Simulation summary

[r2SCAN+U] Cr2Ca3Si3O12 [Ia-3d]: bulk modulus divided by modulus of rigidity = 1.69, P-wave velocity VP = 8.67 km/s, speed of sound (transverse waves) = 4.99 km/s, vm = 5.54 km/s, θD = 746 K, κ_min = 2.1 W m⁻¹ K⁻¹ [expt.: longitudinal speed of sound = 8.6 km/s (uvarovite (garnet)), transverse speed of sound = 4.89 km/s (single crystal, isotropic average of Brillouin elastic constants), mean speed of sound = 5.44 km/s (measured elastic constants), Debye temperature = 733 K (single crystal, from elastic constants, mean sound speed from measured single-crystal elastic constants)]
[HISS+SOC] Hf2CN4 [P-3m1], (10-11) facet, thickness t = 5.7 Å: conduction band minimum below the vacuum level = 2.25 eV
[r2SCAN] InBa3N [P4/mbm]: atomic volume = 35.1 A^3/atom
[the study of doping limits (r2SCAN+rVV10, against HSE06's band edges)] GaCuGeTe4 [I-4]: CBM energy minus n-type Fermi-level pinning energy = 0.17 eV, E_pin(p-type) − E_VBM = 0.05 eV